Calculated properties

Compound & Space group & Case & Method & Remark & Result & experimental value \\
\hline
cubic potassium hydride (KH) & #225 & - & PET-OMAD-S (machine-learned potential) & doubtful & isotropically averaged linear thermal expansion coefficient (TEC) at 300 K 46.15 ×10⁻⁶ K⁻¹; mode-averaged Grüneisen parameter at T = 300 K 1.413; C$_{p}$ at 300 K 39.66 J/(mol K); S(298.15 K) 52.58 J/(mol K) & linear thermal expansion coefficient 39 10⁻⁶/K (293 to 673 K), heat capacity 37.91 J/(mol K) (B1, 298 K) \\
Mo & Im-3m & - & PBEsol & - & isotropically averaged linear thermal expansion coefficient (TEC) at 300 K 5.010 ×10⁻⁶ K⁻¹; mode-averaged Grüneisen parameter at T = 300 K 1.651; C$_{p}$ at 300 K 23.78 J/(mol K); S(298.15 K) 28.79 J/(mol K) & linear thermal expansion coefficient 5 10⁻⁶/K (298 K), Grüneisen parameter 1.57 (bcc), heat capacity 24.1 J/(mol K) (298.15 K, evaluated compilation), standard entropy 6.83 cal/(mol K) (298 K, low-temperature calorimetry) \\
tetragonal As1 O8 P1 Y2 & #119 & - & PET-OMAD-S (machine-learned potential) & - & isotropically averaged linear thermal expansion coefficient (TEC) at 300 K 4.733 ×10⁻⁶ K⁻¹; linear thermal expansivity normal to the c-axis at 300 K 4.782 ×10⁻⁶ K⁻¹; CTE ∥ c at 300 K 4.636 ×10⁻⁶ K⁻¹; mode-averaged Grüneisen parameter at T = 300 K 0.795; C$_{p}$ at 300 K 213.7 J/(mol K); S(298.15 K) 212.8 J/(mol K) & - \\
Cu & Fm-3m & - & PBEsol & - & isotropically averaged linear thermal expansion coefficient (TEC) at 300 K 14.26 ×10⁻⁶ K⁻¹; mode-averaged Grüneisen parameter at T = 300 K 2.039; C$_{p}$ at 300 K 24.25 J/(mol K); S(298.15 K) 31.28 J/(mol K) & linear thermal expansion coefficient 17 10⁻⁶/K (annealed), Grüneisen parameter 2 (fcc), heat capacity 5.8 cal/(mol K) (293 K, Cp), standard entropy 33 J/(mol K) (cubic) \\
rock-salt NaF & Fm-3m & at 6 GPa & LDA & - & isotropically averaged linear thermal expansion coefficient (TEC) at 300 K 17.46 ×10⁻⁶ K⁻¹; mode-averaged Grüneisen parameter at T = 300 K 1.395; C$_{p}$ at 300 K 43.86 J/(mol K); S(298.15 K) 42.52 J/(mol K) & NaF (Fm-3m) at ambient pressure: heat capacity 46.9 J/(mol K) (300 K), standard entropy 51.46 J/(mol K) (298.15 K); NaF (NaCl structure, Fm-3m) at ambient pressure: Grüneisen parameter 1.51 (from thermal data); NaF (NaCl type, Fm-3m) at ambient pressure: linear thermal expansion coefficient 36 10⁻⁶/K \\
monoclinic As1 Ba2 Mg4 Sb3 & #8 & - & PBEsol & - & isotropically averaged linear thermal expansion coefficient (TEC) at 300 K 13.12 ×10⁻⁶ K⁻¹; mode-averaged Grüneisen parameter at T = 300 K 1.249; C$_{p}$ at 300 K 241.4 J/(mol K); S(298.15 K) 381.4 J/(mol K) & - \\
MgO & Fm-3m & at 3 GPa & PBE & - & isotropically averaged linear thermal expansion coefficient (TEC) at 300 K 10.34 ×10⁻⁶ K⁻¹; mode-averaged Grüneisen parameter at T = 300 K 1.563; C$_{p}$ at 300 K 37.62 J/(mol K); S(298.15 K) 27.42 J/(mol K) & MgO (Fm-3m) at ambient pressure: linear thermal expansion coefficient 10.8 10⁻⁶/K (295 K, compiled room-temperature measurements), Grüneisen parameter 1.52 (thermodynamic properties analysis), heat capacity 38 J/(mol K) (293 K), standard entropy 6.4 cal/(mol K) (298 K, low-temperature heat capacity) \\
w-BN & P63mc & - & PBEsol & - & isotropically averaged linear thermal expansion coefficient (TEC) at 300 K 1.643 ×10⁻⁶ K⁻¹; mode-averaged Grüneisen parameter at T = 300 K 0.831; C$_{p}$ at 300 K 16.318 J/(mol K); S(298.15 K) 6.818 J/(mol K) & linear thermal expansion coefficient 2.7 10⁻⁶/K (wurtzite, 296 K), heat capacity 16.45 J/(mol K) (w-BN, wurtzite, 298.15 K, adiabatic calorimetry); BN (phase not stated): standard entropy 3.67 cal/(mol K) (298 K) \\